Within HSE, Tl2Ca2SrAs4 (C2/m, no. 12) is found to have a volume of 30.1 Å3/atom.

Within AM05, C15 ZrCr2 is found to have a volume of 14.6 Å3/atom. In experiments on it, the volume is 15.65 Å³/atom (diffraction).